Within r²SCAN+rVV10, Al2S2Se2Sr [Cccm] is found to have a lattice vibrational entropy at 50 K of 23.8 J/(mol K), a lattice vibrational entropy at 100 K of 72.1 J/(mol K), a lattice vibrational entropy at 200 K of 153.3 J/(mol K), a lattice vibrational entropy at 298 K of 212.1 J/(mol K), a lattice vibrational entropy at 600 K of 326.2 J/(mol K) and a lattice vibrational entropy at 1000 K of 413.7 J/(mol K).
Ge6NbV2 [C222] was studied in PBEsol+DMFT, where its linear specific heat coefficient γ equals 19.710 mJ/(mol K²).
Within PBEsol+DMFT, NbNi7 [Fm-3m] (using the NbRh7 cell parameters) is found to have a linear specific heat coefficient γ of 86.16 mJ/(mol K²).
CrRu2Ir [P4/mmm] was studied in r2SCAN, where its energy above the ground-state hull equals 87 meV atom⁻¹, its cohesive energy per atom equals 5.84 eV atom⁻¹, its density of states at the Fermi level equals 1.18 per eV per atom, its bare electronic specific heat coefficient γ equals 11.16 mJ/(mol K²), its ρ equals 13.57 g cm⁻³ and its E_form (SOC) equals -0.041 eV atom⁻¹.
Within r2SCAN, AgPrSn [P63mc] (remark: 4f levels left out) is found to have an energy above the ground-state hull of 0.0 meV atom⁻¹, a density of states at the Fermi level of 0.13 per eV per atom, a bare electronic specific heat coefficient γ of 0.93 mJ/(mol K²), a ρ of 7.87 g cm⁻³ and an E_form (SOC) of -0.690 eV atom⁻¹.
Within PBEsol+DMFT, YNi6P4 [P-6m2] is found to have a linear specific heat coefficient γ of 10.99 mJ/(mol K²).
Within PBEsol+DMFT, Ni3PtSr2 [R-3m] (using the Sr2PtPd3 cell parameters) is found to have a linear specific heat coefficient γ of 35.160 mJ/(mol K²).
delafossite PdCoO2 [R-3m] (at 2.5 GPa) was studied in PBEsol+DMFT, where its linear specific heat coefficient γ equals 1.396 mJ/(mol K²). In experiments on PdCoO2 (R-3m) at ambient pressure, the Sommerfeld coefficient is 1.28 mJ/(mol K²).
Within PET-MAD, harmonic, on a structure that the potential relaxed and DFT didn't, Ba2GaO3 [Pc] is found to have an edge ratio ν_high/ν_low of the lowest-lying vibrational band gap predicted by an ML potential (1 for a gapless spectrum) of 1.3, an EZP (ML potential) of 43.2 meV atom⁻¹ and a harmonic lattice entropy at 298 K from ML force field phonons of 191.4 J/(mol K).
Within r2SCAN, FeNi2Y2 [Immm] is found to have an energy above the ground-state hull of 44 meV atom⁻¹, a cohesive energy per atom of 4.70 eV atom⁻¹, a density of states at the Fermi level of 0.62 per eV per atom, a bare electronic specific heat coefficient γ of 7.30 mJ/(mol K²) and a ρ of 6.39 g cm⁻³.
Ca3O5Si [P63mc] was studied in r²SCAN, harmonic, where its upper-to-lower edge frequency ratio of the lowest phonon band gap (r2SCAN, 1 if no gap) equals 1.41, its r2SCAN zero-point vibrational energy equals 71.5 meV atom⁻¹ and its entropy of lattice vibrations at 298 K at the r2SCAN level equals 165.6 J/(mol K). Measurements on Ca3O5Si (phase not stated) find a standard entropy of 168.6 J/(mol K) (single crystal, 298 K).
Within PBEsol+DMFT, HfZrIr2Co2In2 [P-4m2] (-0.8% biaxial strain in the (001) plane) is found to have a linear specific heat coefficient γ of 45.952 mJ/(mol K²).